Simulation summary

Task: estimate the r2SCAN result for fluorite-type LuH2 (No. 225) (at 4 GPa).
Answer: volume per atom 10 Å^3/atom
Experiment gives LuH2 (Fm-3m) at ambient pressure a volume of 10.62 Å³/atom (diffraction).